Calculated properties

WC predicts that ZrAl3-type Pd3In (I4/mmm, #139) (remark: doubtful: the average over energy may be far from the value at the Fermi level itself, and can even change the other way) has a mean density of states in a window of roughly ±0.2 eV centred on E_F of 0.475 states/eV per atom.
r²SCAN predicts that NiIr7 (Fm-3m) has a mean density of states in a window of roughly ±0.2 eV centred on E_F of 0.781 states/eV per atom, a spin polarisation in the vicinity of the Fermi level of -13.24 % and a maximum site-projected spin moment of 1.149 μ_B.
PBEsol gives tetragonal TiNbGe (I4/mmm, #139) (on the lattice of TiVGe) a mean density of states in a window of roughly ±0.2 eV centred on E_F of 0.460 states/eV per atom.
HSE12s gives fcc Ag (+2% uniaxial strain along [110]) a mean density of states in a window of roughly ±0.2 eV centred on E_F of 0.235 states/eV per atom and an average Fermi velocity of 16.16 10⁵ m/s.
PBEsol predicts that cubic YCo4Ga (F-43m, #216) (-3% uniaxial strain along [001], other dimensions held) has a mean density of states in a window of roughly ±0.2 eV centred on E_F of 1.313 states/eV per atom, a spin polarisation in the vicinity of the Fermi level of -55.89 %, a maximum site-projected spin moment of 1.028 μ_B, a strain energy of 7.198 meV per atom and a uniaxial stress (tension positive) of -6.207 GPa. Experimentally, unstrained YCo4Ga (alloy, P6/mmm) has an ordered moment of 0.9 μB (for Co, 293 K, neutron powder diffraction).
BEEF-vdW gives orthorhombic Li2LaNi (Cmcm, #63) (on the lattice of Mg2LaNi) a mean density of states in a window of roughly ±0.2 eV centred on E_F of 0.867 states/eV per atom.
PBEsol predicts that Hg7Al (Fm-3m) (on the lattice of Au7Al) (remark: doubtful) has a mean density of states in a window of roughly ±0.2 eV centred on E_F of 0.258 states/eV per atom.
vdW-DF2 gives L21 TiCu2Al (-1.5% uniaxial strain along [110]) a mean density of states in a window of roughly ±0.2 eV centred on E_F of 0.481 states/eV per atom, an average Fermi velocity of 4.406 10⁵ m/s, a strain energy of 0.966 meV per atom and a uniaxial stress (tension positive) of -1.552 GPa.
PBEsol gives trigonal Sn3Ni2 (P-3m1, #164) a mean density of states in a window of roughly ±0.2 eV centred on E_F of 0.526 states/eV per atom.
r²SCAN+rVV10 predicts that NiGe (C2/m) (+0.5% biaxial strain in the (001) plane) has a mean density of states in a window of roughly ±0.2 eV centred on E_F of 0.362 states/eV per atom, a strain energy of 0.503 meV per atom and a half-trace of the in-plane stress tensor (compression negative) of 1.347 GPa.
r²SCAN+rVV10 predicts that 1T-VSe2 (+1% uniaxial strain along [0001]) has a mean density of states in a window of roughly ±0.2 eV centred on E_F of 0.519 states/eV per atom, an average Fermi velocity of 1.801 10⁵ m/s, a spin polarisation in the vicinity of the Fermi level of 83.85 % and a maximum site-projected spin moment of 1.317 μ_B.
r²SCAN gives the (1 1 0) surface plane of tetragonal WCr4 (I4/m, #87) (9.2 Å film) a mean density of states in a window of roughly ±0.2 eV centred on E_F of 0.720 states/eV per atom.
optPBE-vdW gives MgPtCuTl (F-43m) a mean density of states in a window of roughly ±0.2 eV centred on E_F of 0.327 states/eV per atom, an average Fermi velocity of 10.23 10⁵ m/s, a second-order elastic constant C11 of 90.28 GPa, a second-order elastic constant C12 of 94.22 GPa and a second-order elastic constant C44 of 37.13 GPa.
HSE06 gives monoclinic InBiS2 (C2/m, #12) (at 3 GPa) a mean density of states in a window of roughly ±0.2 eV centred on E_F of 0.108 states/eV per atom.
HSE06 gives a (100)-cut slab of NiS2 (about 9 Å thick, with Te for the outermost S) a mean density of states in a window of roughly ±0.2 eV centred on E_F of 0.459 states/eV per atom.
HSE06+D3(BJ) gives ZrPt2S2Se4 (P3m1) (+4.5% shear strain between [11-20] and [1-100]) a mean density of states in a window of roughly ±0.2 eV centred on E_F of 0.099 states/eV per atom, a strain energy of 8.255 meV per atom and a shear stress of 2.971 GPa.
mTASK predicts that orthorhombic LaYCo (Immm, #71) (+0.8% uniaxial strain along [100]) has a mean density of states in a window of roughly ±0.2 eV centred on E_F of 0.691 states/eV per atom.
PBEsol gives the (0 1 0) surface plane of monoclinic Ca3Pt4Ga2 (C2/m, #12) (8.5 Å film) a mean density of states in a window of roughly ±0.2 eV centred on E_F of 0.512 states/eV per atom.
LDA gives Y3PdMg2 (P4/mmm) a mean density of states in a window of roughly ±0.2 eV centred on E_F of 0.892 states/eV per atom.
r²SCAN gives hexagonal W3Co2Al3 (P-62m, #189) (+1.2% biaxial strain in the (11-20) plane) a mean density of states in a window of roughly ±0.2 eV centred on E_F of 0.600 states/eV per atom, a strain energy of 3.797 meV per atom and a half-trace of the in-plane stress tensor (compression negative) of 3.657 GPa.
r²SCAN+rVV10 predicts that SrMgIn2Zn2 (P-3m1) has a mean density of states in a window of roughly ±0.2 eV centred on E_F of 0.351 states/eV per atom.
HSE06 gives tetragonal ScZrZn (P4/nmm, #129) a mean density of states in a window of roughly ±0.2 eV centred on E_F of 0.636 states/eV per atom, a shear modulus (VRH average) of 48.50 GPa, a Hill-averaged Young's modulus of 121.8 GPa, a second-order elastic constant C11 of 140.9 GPa, a second-order elastic constant C12 of 37.87 GPa and a second-order elastic constant C13 of 69.92 GPa.
PBEsol gives cubic IrPb2 (Fm-3m, #225) a mean density of states in a window of roughly ±0.2 eV centred on E_F of 0.400 states/eV per atom, an average Fermi velocity of 7.848 10⁵ m/s, a shear modulus (VRH average) of 29.40 GPa, a Hill-averaged Young's modulus of 80.46 GPa, a second-order elastic constant C11 of 155.1 GPa and a second-order elastic constant C12 of 75.03 GPa.
LDA gives tetragonal Pt3PdCo4 (P4mm, #99) a mean density of states in a window of roughly ±0.2 eV centred on E_F of 1.012 states/eV per atom, a spin polarisation in the vicinity of the Fermi level of -47.08 %, a maximum site-projected spin moment of 1.824 μ_B, a MAE per atom (> 0 for easy axis) of 0.463 meV per atom, a K_u of 5.929 MJ/m³ and a m_L (most magnetic element) of 0.062 μ_B.